Computed values

Task: estimate the r2SCAN result for cubic Sr2ZnSeO6 (Fm-3m).
Answer: enthalpy of formation -1.99 eV/atom

Q: What does PBEsol+D3 give for MgHgTe2 (Pmn21) (remark: doubtful: it includes the strain energy of another functional's geometry)?
A: The enthalpy of formation is -0.41 eV/atom.

Task: estimate the r2SCAN+rVV10 result for monoclinic Rb2TlPaTe4 (P2/m).
Answer: enthalpy of formation -1.02 eV/atom

Q: What does vdW-DF3-opt2 give for rhombohedral Sb2Te2S (R-3m)?
A: The enthalpy of formation is -0.19 eV/atom.

Q: What does r2SCAN give for Y3Ag3TiS8 (R-3m)?
A: The enthalpy of formation is -1.49 eV/atom.

Q: What does r2SCAN give for trigonal BiMgTeO6 (P-31c)?
A: The enthalpy of formation is -1.52 eV/atom.

Task: estimate the r2SCAN result for monoclinic Li2SbSe3 (C2/m).
Answer: enthalpy of formation -0.81 eV/atom

Task: estimate the r2SCAN result for monoclinic Cu2TiTe3 (C2/m).
Answer: enthalpy of formation -0.49 eV/atom

Task: estimate the SCAN result for hexagonal Ba3As2N (P-62m) (remark: doubtful: it includes the strain energy of another functional's geometry).
Answer: enthalpy of formation -0.91 eV/atom

Q: What does r2SCAN give for tetragonal YFeGa (P4/nmm) (remark: doubtful: a missing or small moment may come from starting with too little spin, or none)?
A: The enthalpy of formation is -0.19 eV/atom.

Task: estimate the r2SCAN result for orthorhombic FeIn2 (Fddd) (remark: not the ground state; doubtful: it includes the strain energy of another functional's geometry).
Answer: enthalpy of formation 0.34 eV/atom

Task: estimate the r2SCAN result for orthorhombic MoPtSi (Pnma).
Answer: enthalpy of formation -0.50 eV/atom

Task: estimate the RPA@r2SCAN result for cubic MgHf3O4 (Pm-3m).
Answer: enthalpy of formation -2.13 eV/atom

Q: What does r2SCAN give for triclinic Ag2InAsS4 (P1)?
A: The enthalpy of formation is -0.31 eV/atom.

Task: estimate the RPBE result for monoclinic AsSeI (P21/c) (remark: it relaxed far from the starting structure).
Answer: enthalpy of formation -0.16 eV/atom

Task: estimate the PBEsol result for Y5Al2Bi2 (Cmce).
Answer: enthalpy of formation -0.67 eV/atom

Q: What does RPA@r2SCAN give for trigonal V2Os (P-3m1)?
A: The enthalpy of formation is -0.36 eV/atom.

Q: What does PBEsol give for cubic HfAu (Pm-3m)?
A: The enthalpy of formation is -0.45 eV/atom.

Task: estimate the r2SCAN result for hexagonal AgF (P-6m2).
Answer: enthalpy of formation -1.14 eV/atom
Measurements on AgF (Fm-3m) find a formation enthalpy of -205 kJ/mol (at 298 K, from a thermochemical table).

Q: What does PET-OMat-S (machine-learned potential) give for SrRhZn (P-6m2)?
A: The enthalpy of formation is -0.33 eV/atom.

Q: What does r2SCAN give for cubic BaPuF6 (Fm-3m)?
A: The enthalpy of formation is -3.92 eV/atom.

Task: estimate the r2SCAN result for orthorhombic Mg3Ir4Ga4 (Immm).
Answer: enthalpy of formation -0.44 eV/atom

Task: estimate the PBEsol result for tetragonal Sc2MoZn (P4/mmm).
Answer: enthalpy of formation -0.05 eV/atom

Task: estimate the LDA result for hexagonal W2Fe3P (P63/mmc) (remark: doubtful: it includes the strain energy of another functional's geometry).
Answer: enthalpy of formation -0.36 eV/atom